r²SCAN predicts that ZnGa₂GeN₄ [P4̄2m] (temperature: 300, carriers: holes, doping: 19) has a μ_h (AMSET, 300 K, second-best axis) of 105 cm²/Vs, a polar optical phonon (POP) fraction of intrinsic hole scattering at 300 K of 89 %, a hole mobility at p = 10¹⁹ cm⁻³ and 300 K (AMSET) of 55 cm²/Vs, a σ (p = 10¹⁹ cm⁻³, 300 K, AMSET) of 87 S/cm, a dimensionless figure of merit at 300 K, optimized over hole concentration, for an assumed phonon thermal conductivity of 0.22 and a hole deformation potential of 1.4 eV.

r²SCAN predicts that La₂Y₄O₉ [C2/m] has a density of 5.80 g/cc and a cohesive energy of 7.08 eV/atom.

r2SCAN+rVV10 gives LiBeF3 [R-3] a formation energy from the elements of -3.35 eV/atom. As measured, LiBeF3 (phase not stated) has a formation enthalpy of -394.8 kcal/mol, or -3.424 eV/atom (298 K).

r²SCAN predicts that arsenopyrite-type rhodium diantimonide has a density of 8.65 g/cc, a decomposition energy (negative if stable) of -35 meV per atom and a cohesive energy of 4.01 eV/atom. Experiment gives RhSb2 (P21/c) a density of 8.89 g/cm³ (X-ray).

HSE06+D3 gives TiSeS [P3m1] a net spin moment of 0.00 μ_B/atom.

GGA-PBEsol gives BAl2As2Sb [I-4m2] a wavenumber of the lowest-lying optical phonon at the Brillouin zone centre (negative if imaginary) of 56.24 cm⁻¹.

a test of r2SCAN+U's magnetic order (no splitting calculated) predicts that MoPO₄ [Cmcm] has a mean altermagnetic spin-splitting energy calculated with the HSE06 hybrid functional of 0.000 eV.

r2SCAN+U+rVV10 gives MnThBr₆ [R3] (remark: the magnetic order is undecided) a maximum atomic magnetic moment μ_max of 4.56 μB, a saturation magnetization of 0.00 T and an E(lowest non-FM order) − E(FM) of 0.0 meV per magnetic atom.

GGA-PBEsol gives cadmium diarsenide [I4₁22] a unit-cell parameter a of 7.957 Å, a c of 4.674 Å, a density of 5.886 g/cc, an average nearest-neighbor distance ⟨d_NN⟩ of 2.533 Å, a shortest bond length from Cd to its first coordination sphere of 2.692 Å and a maximum first-shell bond length around cadmium of 2.692 Å. When CdAs2 (I4122) is measured, a = 7.95, c = 4.68 Å (tetragonal) and the density is 5.8 g/cm³ (tetragonal).

GW (G0W0@PBE) predicts that ordered Ga₀.₅Sc₀.₅N [P3m1] (lattice parameters set to GaAlN₂ values) has a computed E_gap of 4.11 eV.

GGA-PBE gives body-centered cubic elemental sodium a cell volume per atom of 36.3 Å^3/atom. In the lab, it shows a volume of 37.71 Å³/atom (5 K, diffraction).

DFT-LDA predicts that zinc-blende Si₀.₅Ge₀.₅ [F4̄3m] (at a pressure of 2 GPa) has a cell volume per atom of 20.1 Å^3/atom.